Compound & Symmetry & Case & Functional & Remark & Result & experiment \\
\hline
O7 Ta1 Y3 & Cmcm & - & r2SCAN & doubtful: the result may have an error that comes from the set-up or the analysis & CBM effective mass 1.46 mₑ & - \\
Sc1 Sn1 Zr2 & Cmcm & - & r2SCAN & - & atomic volume 23.8 Å3/atom & - \\
Al3 Ba1 Mg9 & C2/m & - & r2SCAN & - & atomic volume 23.1 Å3/atom & - \\
ordered MgSn$_{0.5}$Ge$_{0.5}$N$_2$ & Pmn2$_1$ & substitutional indium on the tin site, on 1 of 4 sublattice sites & BEEF-vdW & - & net spin magnetization integrated over the cell 0.999 Bohr magnetons; largest local magnetic moment (spin contribution) 0.142 Bohr magnetons & - \\
K1 Ni1 Np1 S3 & Cmcm & - & HSE06 & - & calculated E$_g$ (direct) 1.96 eV & - \\
Mg2Si & Fm-3m & +2.4% uniaxial strain along [001] & r2SCAN & without LO-TO splitting & highest Γ-point phonon frequency 276 cm^-1 & unstrained Mg2Si (Fm-3m): highest zone-centre phonon 267 cm⁻¹ (at 300 K) \\
I1 O6 Sr1 Tl1 & P-31c & - & r2SCAN & - & nearest-neighbour bond length d(I–O) 1.89 Å; nearest-neighbour bond length d(Tl–O) 2.26 Å; nearest-neighbour bond length d(Sr–O) 2.54 Å & - \\
Ga1 Ni2 Ti1 & P6$_3$/mmc & - & r2SCAN & - & shear modulus G 67.2 GPa; elastic modulus (E) 179 GPa; Poisson's ratio σ 0.33; crystal density 7.50 g/cm^3; modulus of hydrostatic compression 176 GPa; universal anisotropy 0.64 & - \\